When orthorhombic Rb2CrCl5·H2O (space group Pnma) is calculated with r2SCAN+U and HSE06, the electronic contribution to the dielectric constant is 2.70, the ε_ion is 2.73, the index of refraction (n) is 1.64, the birefringence is 0.058, the sub-bandgap reflectance is 0.059 and the electronic polarizability is 21.3 Å³ per formula unit.

When trigonal PtAg2 (space group P-3m1) is calculated with r²SCAN, the heat of formation is -0.06 eV/atom.

We ran r²SCAN on orthorhombic HfPt (space group Pmma) and found that its heat of formation is -1.09 eV/atom. In experiments on HfPt (phase not stated), the formation enthalpy is -226.7 kJ/mol (crystal structure not reported).

When an a-Sn0.6Nb0.4O1.34N0.57 gate dielectric on Si is calculated with r²SCAN (remark: a learned potential made the glass; this method failed its lab check), the insulator density is 5.226 g cm⁻³ and the high-frequency dielectric constant of the insulator is 5.060.

When C10H10N4O (space group Cc) is calculated with r2SCAN+rVV10 shifted to the HSE06 gap, the direct absorption edge (α = 1 μm⁻¹) is 3.58 eV, the calculated absorption onset energy minus bandgap is 0.30 eV, the direct absorption edge (α = 10 μm⁻¹) is 3.69 eV, the coefficient of direct absorption for 589 nm light is 0.00 per μm and the maximum theoretical PV efficiency for a 0.5-micrometer-thick absorber (direct absorption only) is 1.3 %.

When Ti6NbZn (space group P4/mmm) is calculated with r²SCAN, the product of resistivity and electron mean free path along the least favourable axis is 16.2 ×10⁻¹⁶ Ω m².

We ran r²SCAN on orthorhombic Y4AuCSb (space group Cmcm) and found that its EFG V_zz (C) is 0.78 ×10²¹ V/m², its asymmetry parameter of the electric field gradient at C is 0.49, its EFG V_zz (Sb) is -10.1 ×10²¹ V/m², its asymmetry parameter of the electric field gradient at Sb is 0.00, its Sb quadrupolar coupling magnitude is 133 MHz and its highest Sb NQR frequency is 39.8 MHz.

We ran r2SCAN+rVV10 with HSE06 band edges on substitutional Fe on the La site in orthorhombic SrLaAgSe2S (space group Cmcm) and found that its emission bandwidth at 300 K for hole capture by a center of charge -1 is 0.34 eV.

We ran r2SCAN+SOC on the (110) facet of cubic MgIrCoAl (space group F-43m) (4.2 Å film) and found that its mean density of states in a window of roughly ±0.2 eV centred on E_F is 0.525 states/eV per atom, its maximum site-projected spin moment is 1.854 μ_B and its highest atom-resolved orbital moment m_L in absolute value is 0.073 μ_B.

We ran HISS on hexagonal URhAl (space group P-62m) (+1.5% uniaxial strain along [0001]) and found that its calculated band gap is 0.00 eV. As measured, unstrained URhAl (P-62m) has a band gap of 0 eV (a metal, no gap).

When NaGeWO5 (space group C2/c) is calculated with r2SCAN+U, the number of electrons in occupied 2p states per O atom is 5.0 and the centre of gravity of the occupied O 2p states with respect to the top of the valence band is -4.49 eV.

When cubic Nb3Ni20B6 (space group Fm-3m) is calculated with r²SCAN, the interband ε_2 at 0.5 eV is 66, the interband ε_2 at 0.75 eV is 51, the interband ε_2 at 1 eV is 38, the interband ε_2 at 1.25 eV is 37, the interband ε_2 at 1.5 eV is 36 and the interband ε_2 at 2 eV is 31.